DFT results

ClTl (Pm-3m, cubic) was studied in r2SCAN+rVV10, where its density equals 7.29 g/cm³ and its cohesive energy equals 3.05 eV/atom. As measured, it has a density of 7 g/cm³ (cubic, 293 K) and a cohesive energy of 121.7 kcal/mol.
F6NaP (Fm-3m, cubic) (+1.5% biaxial strain in the (001) plane) was studied in DFT-r2SCAN, where its energy relative to the unstrained cell equals 0.722 meV/atom and its mean in-plane stress, positive in tension equals 1.093 GPa.
Within evGW0, LiO4RbW (Cc, monoclinic) is found to have a calculated band gap of 7.78 eV.
Within DFT-r2SCAN, Cs2N2Rh (P-3m1, trigonal) is found to have an energy of formation of -0.18 eV/atom.
ordered Mg0.5Zn0.5O (P3m1, trigonal) was studied in DFT-PBEsol, where its lowest optical phonon at the zone centre (negative if imaginary) equals 131.1 cm⁻¹, its mean lattice thermal conductivity at 300 K equals 42.00 W/(m K), its lattice thermal conductivity across the c axis at 300 K equals 46.57 W/(m K), its lattice thermal conductivity along the c axis at 300 K equals 32.87 W/(m K) and its mean lattice thermal conductivity at 300 K with a single isotope of each element equals 45.74 W/(m K).
Within DFT (LDA), antifluorite K2Te is found to have a volume of 41.3 Å³/atom. In the lab, it shows a volume of 45.15 Å³/atom (diffraction).
Cl9Cu3K5 (I4mm, tetragonal) was studied in r2SCAN+rVV10, where its density equals 2.77 g/cm³, its energy above competing phases equals 25 meV/atom and its cohesive energy equals 3.32 eV/atom.
Within r2SCAN+rVV10, (N2O)(Br2) (P21) is found to have a density of 2.99 g/cm³, an energy above competing phases of 155 meV/atom and a cohesive energy of 3.01 eV/atom.
D022 NbAl3 (I4/mmm) was studied in WC, where its volume equals 15.7 Å³/atom.
Within DFT-PBEsol, rock-salt LaS (Fm-3m, cubic) (at 1 GPa) is found to have a density of states within about 0.2 eV of the Fermi level of 0.541 states/eV per atom, a mean Fermi velocity of 7.272 10⁵ m/s, a Drude plasma energy (mean over directions) of 5.919 eV and a resistivity times mean free path, ρλ (mean over directions) of 10.88 10⁻¹⁶ Ω m².
Hf2PtSi (Amm2, orthorhombic) was studied in rev-vdW-DF2, where its density equals 13.27 g/cm³, its energy above competing phases equals 76 meV/atom and its states at Fermi level equals 0.78 per eV per atom.
Within DFT-PBEsol, the ordered In0.8Ga0.2Te(100) surface (C2/m, monoclinic) (12.4 Å film) is found to have a work function of 4.33 eV.